[revPBE0] Ga2AlNP2 [I-4m2]: calculated band gap = 2.3 eV
[HSE06] NaCSO3F3 [R-3]: calculated band gap = 8.4 eV
[r²SCAN+rVV10] K3LiMg2Cl8 [P-3m1]: calculated band gap = 5.6 eV
[r²SCAN+D3(BJ)] SrLu2S2H4 [I4/mmm], +1% strain along [100], no Poisson relaxation: calculated band gap = 0.6 eV
[HSE06] KTl(CN)4 [I41/a]: calculated band gap = 7.1 eV
[r2SCAN] Ce3PtIn11 [P4/mmm]: calculated band gap = 0.0 eV; vs lab value: band gap 0 eV (a metal, no gap)
[HSE06] tetragonal LaVO4 [I41/amd]: calculated band gap = 4.7 eV; vs lab value: LaVO4 (monoclinic monazite, P21/c): band gap 3.5 eV (powder)
[HSE06] SrZrO3 [Imma]: calculated band gap = 5.1 eV
[HSE06] SrRh2Sn2 [P4/nmm]: calculated band gap = 0.0 eV
[r2SCAN] SbAlTe3 [P-1] (remark: doubtful: the gap is so narrow that the bands may be crossed or inverted): calculated band gap = 0.1 eV
[revPBE0] Ne [Im-3m], (001) in-plane biaxial strain of +2%: calculated band gap = 15.8 eV; vs lab value: unstrained Ne (solid, Fm-3m): band gap 21.6 eV
[PBE0+SOC] CdIn2S4 [I-42m], +3% shear strain between [001] and [100]: calculated band gap = 3.0 eV; vs lab value: unstrained CdIn2S4 (Fd-3m): band gap 2.35 eV (single crystal, room-temperature optical absorption)
[LDA] HfVSe2S2 [P3m1], superlattice, 4/4 stacking: calculated band gap = 0.0 eV
[GW (G₀W₀@r²SCAN)] Mg2Zn3SeS4 [I-4m2]: calculated band gap = 4.0 eV
[HISS] Y2Pd2Ga [P4/mbm]: calculated band gap = 0.0 eV
[r2SCAN] B2 LuRh: calculated band gap = 0.0 eV
[r²SCAN+rVV10] Cu(H2PO2)2 [P21/c]: calculated band gap = 1.8 eV
[PBEsol] InAl2P3 [P3m1]: calculated band gap = 1.2 eV
[PBEsol+D3] WZ AlAs, -3.6% strain along [0001], no Poisson relaxation: calculated band gap = 1.4 eV; vs lab value: unstrained AlAs (zinc blende, F-43m): band gap 2.15 eV (300 K, indirect)
[HSE06] BaZnMnTe3 [Cmcm]: calculated band gap = 1.7 eV
[LDA] half-Heusler CuMgBi: calculated band gap = 0.0 eV
[LDA] SbS2 [C2/m], (001) in-plane biaxial strain of +3%: calculated band gap = 0.8 eV
[r²SCAN+rVV10] Ag2U3Se8 [P-1]: calculated band gap = 0.1 eV
[OFR2] Pb2CdSnS4 [R3m]: calculated band gap = 0.5 eV